Simulation summary

Sn2CaBaO6 in Pmc2_1; DFT (r2SCAN); Vzz(Ba) -7.93 ×10²¹ V/m²; (Vxx − Vyy)/Vzz at the Ba site 0.96; Ba quadrupolar coupling magnitude 45.3 MHz; highest nuclear quadrupole resonance frequency of barium 25.9 MHz; Vzz(Ca) -1.88 ×10²¹ V/m²; (Vxx − Vyy)/Vzz at the Ca site 0.01
ZrLaP2 in R-3m; DFT (r2SCAN); number of electrons in occupied 5d states per La atom 2.1; number of electrons in occupied 4f states per La atom 0.2; DOS-weighted average of E − EF over occupied La 4f states -2.04 eV; number of electrons in occupied 4d states per Zr atom 2.8; number of electrons in occupied 3p states per P atom 3.8; DOS-weighted average of E − EF over occupied P 3p states -3.12 eV
IrTa (100) in I4_1/amd, 9.7 Å thick film; DFT (r2SCAN); density of states within about 0.2 eV of the Fermi energy 0.723 states/eV per atom
TaZrC2 in R-3m; DFT (r2SCAN); average vibrational frequency of the zirconium atoms 217 cm-1; average vibrational frequency of the tantalum atoms 141 cm-1; average vibrational frequency of the carbon atoms 570 cm-1
wurtzite-derived Mg2SbN3, vanadium at the magnesium position, μi fixed by the host's decomposition phases; r2SCAN with HSE06 band edges (remark: further charges may be stable); defect formation energy of the -1 charge state for EF at the valence band edge 6.99 eV
YZr3N4 in Pm-3m; r2SCAN with the coupling to phonons; Sommerfeld constant from r2SCAN with any spin-orbit coupling correction included 9.08 mJ/(mol K²)
bismuth trioxide in R32; DFT (r2SCAN); volume 18 Å³ per atom; vs measured: Bi2O3 (P-421c): volume 16.88 Å³/atom (diffraction)
La(SeO3)F in P21/m; DFT (r2SCAN); conduction-band density-of-states effective mass 3.4 m_0; effective density of states at the conduction band edge at room temperature 1.6e+20 cm⁻³; energy separation to the next conduction band 0.03 eV; effective mass (holes) 2.3 m_0; hole density-of-states effective mass 3.3 m_0; effective density of states for holes at room temperature 1.5e+20 cm⁻³